First-principles data

Experimentally, Ag2S (P21/c) has a volume of 18.90 Å³/atom (diffraction). Within r2SCANh, Ag₂S (No. 19) is found to have a mean atomic volume of 18.4 Å3/atom.